Computed values

crystal  symmetry  functional  remark  result  lab value
barbosalite (Fe3(PO4)2(OH)2)  -  r²SCAN+U  -  AFM ordering temperature (TN) 138 K; mean-field estimate of the ordering temperature 239 K; Curie–Weiss temperature -115 K; spin-wave bandwidth 37 meV; maximum magnon propagation speed 9.2 km s⁻¹; lowest magnon velocity 4.6 km s⁻¹  -
Ti2NiAl  I4/mmm  r2SCAN meta-GGA  With all its spins parallel, the crystal lies 22 meV per spin above this order in r2SCAN, which is far less than in the model. So its spins don't follow the model, and none of these values can be relied on  AFM ordering temperature (TN) 256 K; mean-field estimate of the ordering temperature 337 K; Curie–Weiss temperature -137 K; spin-wave bandwidth 183 meV; maximum magnon propagation speed 52 km s⁻¹; lowest magnon velocity 20 km s⁻¹  -
BaSrMnSe3  Pnma  r2SCAN meta-GGA  -  AFM ordering temperature (TN) 27 K; mean-field estimate of the ordering temperature 149 K; Curie–Weiss temperature -191 K  -
VAl  Cmmm  r2SCAN meta-GGA  The state that began with all its spins parallel has lost its moments, and lies 58 meV per spin above this order in r2SCAN, which is far less than parallel spins do in the model. So its spins don't follow the model, and none of these values can be relied on  AFM ordering temperature (TN) 1250 K; mean-field estimate of the ordering temperature 1770 K; Curie–Weiss temperature -1700 K; spin-wave bandwidth 640 meV; maximum magnon propagation speed 200 km s⁻¹  -
FeTiF6  Immm  r²SCAN+U  -  AFM ordering temperature (TN) 3.3 K; mean-field estimate of the ordering temperature 6.6 K; Curie–Weiss temperature -7.2 K  -
Tl2MnSnF6  R-3  r²SCAN+U  -  AFM ordering temperature (TN) 4.7 K; mean-field estimate of the ordering temperature 6.2 K; Curie–Weiss temperature -8.2 K; spin-wave bandwidth 0.74 meV  -
Ba2MnZrSe5  Cmc2_1  r2SCAN meta-GGA  -  AFM ordering temperature (TN) 25 K; mean-field estimate of the ordering temperature 138 K; Curie–Weiss temperature -137 K; spin-wave bandwidth 15 meV; maximum magnon propagation speed 9.3 km s⁻¹  -
Tl2CoF4  C2/m  r²SCAN+U  -  AFM ordering temperature (TN) 54 K; mean-field estimate of the ordering temperature 121 K; Curie–Weiss temperature -125 K  Tl2CoF4 (I4/mmm): Néel temperature = 130 K
La3MoO7  Cmcm  r²SCAN+U  -  AFM ordering temperature (TN) 4.4 K; mean-field estimate of the ordering temperature 8.0 K; Curie–Weiss temperature -4.2 K; spin-wave bandwidth 4.5 meV; maximum magnon propagation speed 1.9 km s⁻¹; lowest magnon velocity 1.1 km s⁻¹  -
Mn(SO4)F  C2/c  r²SCAN+U  -  AFM ordering temperature (TN) 32 K; mean-field estimate of the ordering temperature 70 K; Curie–Weiss temperature 25 K; spin-wave bandwidth 17 meV; maximum magnon propagation speed 2.6 km s⁻¹  -
copper oxychloride  P2_1/m  r²SCAN+U+rVV10  -  AFM ordering temperature (TN) 14 K; mean-field estimate of the ordering temperature 27 K; Curie–Weiss temperature -3.9 K; spin-wave bandwidth 22 meV; maximum magnon propagation speed 2.1 km s⁻¹; lowest magnon velocity 1.0 km s⁻¹  Néel temperature = 7.2 K
ZrMoO4  C2/m  r²SCAN+U  -  AFM ordering temperature (TN) 66 K; mean-field estimate of the ordering temperature 177 K; Curie–Weiss temperature 147 K; spin-wave bandwidth 88 meV; maximum magnon propagation speed 6.5 km s⁻¹  -
KIrF5  C2/c  r2SCAN meta-GGA  -  AFM ordering temperature (TN) 2.7 K; mean-field estimate of the ordering temperature 3.8 K; Curie–Weiss temperature -4.0 K; spin-wave bandwidth 2.0 meV; maximum magnon propagation speed 0.88 km s⁻¹; lowest magnon velocity 0.65 km s⁻¹  -
Zn2Co3O8  P-1  r²SCAN+U  -  AFM ordering temperature (TN) 13 K; mean-field estimate of the ordering temperature 24 K; Curie–Weiss temperature -11 K; spin-wave bandwidth 21 meV; maximum magnon propagation speed 4.3 km s⁻¹; lowest magnon velocity 1.2 km s⁻¹  -
Cu2MoO4(SeO3)  P2_1/c  r²SCAN+U+rVV10  -  AFM ordering temperature (TN) 16 K; mean-field estimate of the ordering temperature 30 K; Curie–Weiss temperature -26 K; spin-wave bandwidth 19 meV; maximum magnon propagation speed 9.6 km s⁻¹; lowest magnon velocity 0.80 km s⁻¹  -
Rb2NbBr5Cl  I4mm  r²SCAN+rVV10  -  AFM ordering temperature (TN) 8.9 K; mean-field estimate of the ordering temperature 22 K; Curie–Weiss temperature -21 K; spin-wave bandwidth 11 meV; maximum magnon propagation speed 9.1 km s⁻¹  -
V5ZnAl4  P4/mmm  r2SCAN meta-GGA  The state that began with all its spins parallel has lost its moments, and lies 72 meV per spin above this order in r2SCAN, which is far less than parallel spins do in the model. So its spins don't follow the model, and none of these values can be relied on  AFM ordering temperature (TN) 1130 K; mean-field estimate of the ordering temperature 1650 K; Curie–Weiss temperature -1440 K; spin-wave bandwidth 600 meV; maximum magnon propagation speed 160 km s⁻¹  -
Na2MnP5O15  P21/m  r²SCAN+U  -  AFM ordering temperature (TN) 2.5 K; mean-field estimate of the ordering temperature 11 K; Curie–Weiss temperature -11 K; spin-wave bandwidth 1.5 meV; maximum magnon propagation speed 1.1 km s⁻¹; lowest magnon velocity 0.07 km s⁻¹  -
Zn2NiF6  C2/m  r²SCAN+U  -  AFM ordering temperature (TN) 5.0 K; mean-field estimate of the ordering temperature 19 K; Curie–Weiss temperature -20 K; spin-wave bandwidth 5.0 meV; maximum magnon propagation speed 2.6 km s⁻¹  -
C4H8CuN2O6  P2_1/c  r²SCAN+U+rVV10  -  AFM ordering temperature (TN) 23 K; mean-field estimate of the ordering temperature 55 K; Curie–Weiss temperature -55 K; spin-wave bandwidth 28 meV; maximum magnon propagation speed 17 km s⁻¹  -
Rb2CoF4  I4/mmm  r²SCAN+U  -  AFM ordering temperature (TN) 50 K; mean-field estimate of the ordering temperature 120 K; Curie–Weiss temperature -123 K; spin-wave bandwidth 21 meV; maximum magnon propagation speed 9.2 km s⁻¹  Néel temperature = 101 K (K2NiF4 type)
YMgFe  Cmcm  r2SCAN meta-GGA  -  AFM ordering temperature (TN) 994 K; mean-field estimate of the ordering temperature 1610 K; Curie–Weiss temperature 1430 K; spin-wave bandwidth 868 meV; maximum magnon propagation speed 37 km s⁻¹  -
iron(II) titanate  P1  r²SCAN+U  -  AFM ordering temperature (TN) 20 K; mean-field estimate of the ordering temperature 65 K; Curie–Weiss temperature 44 K; spin-wave bandwidth 15 meV; maximum magnon propagation speed 1.2 km s⁻¹  FeTiO3 (ilmenite, R-3): Néel temperature = 55 K (approximate), Curie-Weiss temperature = 17 K
Y2MnAgC  P4/mmm  r2SCAN meta-GGA  -  AFM ordering temperature (TN) 890 K; mean-field estimate of the ordering temperature 1320 K; spin-wave bandwidth 382 meV; maximum magnon propagation speed 75 km s⁻¹  -
AgVF5  C2/c  r²SCAN+U  -  AFM ordering temperature (TN) 3.5 K; mean-field estimate of the ordering temperature 15 K; Curie–Weiss temperature -12 K  -
Sr3MgRu2O9  P-3m1  r2SCAN meta-GGA  -  AFM ordering temperature (TN) 242 K; mean-field estimate of the ordering temperature 433 K; Curie–Weiss temperature -706 K; spin-wave bandwidth 93 meV; maximum magnon propagation speed 48 km s⁻¹; lowest magnon velocity 23 km s⁻¹  -
Ba2MnHfSe5  Cmc2_1  r2SCAN meta-GGA  -  AFM ordering temperature (TN) 26 K; mean-field estimate of the ordering temperature 152 K; Curie–Weiss temperature -152 K; spin-wave bandwidth 16 meV; maximum magnon propagation speed 10 km s⁻¹; lowest magnon velocity 0.56 km s⁻¹  -
α-gadolinium sesquisulfide  -  r2SCAN meta-GGA  -  AFM ordering temperature (TN) 11 K; mean-field estimate of the ordering temperature 16 K; Curie–Weiss temperature -17 K; spin-wave bandwidth 1.5 meV; maximum magnon propagation speed 0.43 km s⁻¹; lowest magnon velocity 0.30 km s⁻¹  Néel temperature = 9.9 K (α), Curie-Weiss temperature = -8 K
Tl3Fe2Cl9  P-3m1  r²SCAN+U+rVV10  -  AFM ordering temperature (TN) 139 K; mean-field estimate of the ordering temperature 288 K; Curie–Weiss temperature -371 K; spin-wave bandwidth 28 meV; maximum magnon propagation speed 11 km s⁻¹; lowest magnon velocity 9.0 km s⁻¹  -
LaFePoO6  P-31c  r²SCAN+U  -  AFM ordering temperature (TN) 3.0 K; mean-field estimate of the ordering temperature 5.0 K; Curie–Weiss temperature -11 K; spin-wave bandwidth 0.80 meV; maximum magnon propagation speed 0.54 km s⁻¹; lowest magnon velocity 0.22 km s⁻¹  -
LaSc3  P-6m2  r2SCAN meta-GGA  -  AFM ordering temperature (TN) 144 K; mean-field estimate of the ordering temperature 209 K; Curie–Weiss temperature 74 K; spin-wave bandwidth 209 meV; maximum magnon propagation speed 29 km s⁻¹; lowest magnon velocity 24 km s⁻¹  -
YMnInSe3  Cmcm  r2SCAN meta-GGA  -  AFM ordering temperature (TN) 101 K; mean-field estimate of the ordering temperature 240 K; Curie–Weiss temperature -326 K; spin-wave bandwidth 30 meV; maximum magnon propagation speed 18 km s⁻¹  -